{"compound": "hexagonal CdPd₂", "space_group": "P6₃/mmc", "method": "SCAN+rVV10", "cell volume per atom [Å³ per atom]": 16.2}
{"compound": "C7H14BrNO", "space_group": "P-1", "method": "r²SCAN+rVV10", "cell volume per atom [Å³ per atom]": 9.0, "observed": "volume 9.83 Å³/atom (293 K, diffraction)"}